| Formula | Symmetry | System | Functional | Result | lab value |
|---|---|---|---|---|---|
| Ba2SrO3 | Immm | Ba vacancy | r2SCAN with HSE06 band edges | transition level above valence band (-1/-2) 0.70 eV; transition level below conduction band (-1/-2) 2.85 eV | - |
| YAgSSe | R-3m, rhombohedral | - | r2SCAN+D3(BJ) | mean electron mass 0.35 electron masses | - |
| Co3CrN4 | I-42m, tetragonal | - | r2SCAN meta-GGA | log moment slope with log volume 2.84; hydrostatic bulk modulus 167 GPa | - |
| Eu2RhAl4Ge2 | I4/mmm | - | r2SCAN meta-GGA | energy of formation -0.77 eV per atom | - |
| La2Pd2SiP | P-6m2, hexagonal | - | r2SCAN meta-GGA | field gradient Vzz (La) -4.45 ×10²¹ V/m²; field gradient's asymmetry (La) 0.00; quadrupole coupling size (La) 22.2 MHz; highest NQR line (La) 4.75 MHz; field gradient Vzz (Si) -1.25 ×10²¹ V/m²; field gradient's asymmetry (Si) 0.00 | - |
| KLa2MnO5 | Immm, orthorhombic | up-up-down magnetic order | AM05 | net moment 0.16 μB per atom | - |
| CuAu6Zn | P4/mmm | - | r2SCAN meta-GGA | interband ε2 (0.5 eV) 125; interband ε2 (0.75 eV) 31; interband ε2 (1 eV) 13; interband ε2 (1.25 eV) 8.1; interband ε2 (1.5 eV) 5.8; interband ε2 (2 eV) 3.3 | - |
| Gd3GaO6 | Cmc2_1, orthorhombic | Ga(2p3/2) photoemission peak | HSE06 hybrid DFT | binding energy from the valence band top 1111.77 eV | - |
| hexagonal close-packed Tm | - | - | vdW-DF-cx | longitudinal speed of sound 3.08 km/s; transverse speed of sound 1.83 km/s; Debye temperature 197 K | longitudinal speed of sound 3.009 km/s (293 K), transverse speed of sound 1.809 km/s (293 K), Debye temperature 200 K (low-temperature limit) |
| FeCuZn6 | P4/mmm, tetragonal | - | r2SCAN meta-GGA | energy of formation -0.03 eV per atom | - |
| LiAcPt2In | I-4m2 | - | r2SCAN meta-GGA | mean Bader basin volume (Li) 3.5 Å³; mean Bader basin volume (Ac) 24.2 Å³; mean Bader basin volume (Pt) 29.1 Å³; mean Bader basin volume (In) 22.7 Å³ | - |
| C10H2CuF12O4 | P-1, triclinic | - | optPBE-vdW | volume 11.6 Å³ per atom | volume 12.02 Å³/atom (100 K, diffraction) |
| LuMoO4Cl | P-1, triclinic | (001)-plane biaxial strain: +1% | DFT (PBEsol) | static permittivity 9.7 | - |
| rock-salt PaN | - | - | r2SCAN+rVV10 | bulk modulus 240 GPa | - |
| CaFeN4 | P-1, triclinic | - | r2SCAN meta-GGA | density 3.67 g/cm³; cohesive energy 4.52 eV/atom | - |
| Sc6SiAs2Se3 | C2/m, monoclinic | - | r2SCAN meta-GGA | mean interband ε2 from 800 to 2500 nm 3.6 | - |
| NiRhTaO6 | P4_2nm, tetragonal | 600 K | r2SCAN+U | cubic forces at classical thermal displacements percent of harmonic 21; four phonon percent of heat carrying phonons scattering 14; tunnelling percent of conductivity 19 | - |
| TaNi8 | I4/mmm | Fe substituting for Ni (next to 11 Ni and 1 Ta), 1 in 24 | r2SCAN meta-GGA | density of states within about 0.4 eV of the Fermi level 0.848 states/eV per atom; spin polarisation near the Fermi level -51.07 %; net spin moment of the cell 9.879 μB; largest spin moment on one atom 3.062 μB | - |
| Cu3Au5 | Cmmm, orthorhombic | - | r2SCAN meta-GGA | plasma frequency 7.27 eV; rms Fermi velocity 10.5 ×10⁵ m/s; resistivity times mean free path 10.4 ×10⁻¹⁶ Ω m²; lowest plasma frequency 7.22 eV; highest plasma frequency 7.35 eV; resistivity times mean free path along best axis 9.99 ×10⁻¹⁶ Ω m² | - |
| Ba3(PO4)2 | R-3m, rhombohedral | Y-on-Ba substitution, 3a position with (x, y, z) = (0, 0, 0) | r2SCAN with HSE06 band edges | zero phonon line (hole capture at charge -3) 5.80 eV; relaxation energy (hole capture at charge -3) 2.56 eV; mean phonon energy (hole capture at charge -3) 34 meV; lower bound on the Huang Rhys factor (hole capture at charge -3) 74.7; classical barrier to nonradiative capture (hole capture at charge -3) 1.03 eV; emission peak if radiative (hole capture at charge -3) 3.25 eV | - |
| diamond (C) | - | substitutional Ga atom | DD-RSH-CAM | transition level above valence band (+1/0) 0.31 eV; transition level below conduction band (+1/0) 5.26 eV; transition level above valence band (0/-1) 1.26 eV; transition level below conduction band (0/-1) 4.31 eV | - |
| CsAgTiO3 | C2/c, monoclinic | - | r2SCAN meta-GGA | electrons per atom (filled shells, Cs 5p) 5.9; band centre from the valence band top (filled shells, Cs 5p) -7.70 eV; electrons per atom (filled shells, Ag 4d) 9.7; band centre from the valence band top (filled shells, Ag 4d) -2.91 eV; electrons per atom (filled shells, Ti 3d) 2.1; band centre from the valence band top (filled shells, Ti 3d) -3.15 eV | - |
| BaSrCu2Ga2 | P-3m1 | - | HSE06 hybrid DFT | bulk modulus 39 GPa | - |
| MgZnTe2 | P-4m2, tetragonal | Zn-on-Te antisite defect, under the most favorable growth conditions for the defect | r2SCAN+rVV10 with HSE06 band edges | formation energy with Fermi level at valence band top (charge +2) 0.80 eV; formation energy with Fermi level at valence band top (charge +1) 1.71 eV; formation energy with Fermi level at valence band top (charge 0) 2.94 eV; formation energy with Fermi level at valence band top (charge -1) 4.73 eV; formation energy with Fermi level at valence band top (charge -2) 7.11 eV | - |